Al4C3 (space group P63mc) by HSE06 => cell volume per atom 11 Å³/atom [lab value: Al4C3 (R3m): volume 11.39 Å³/atom (diffraction)]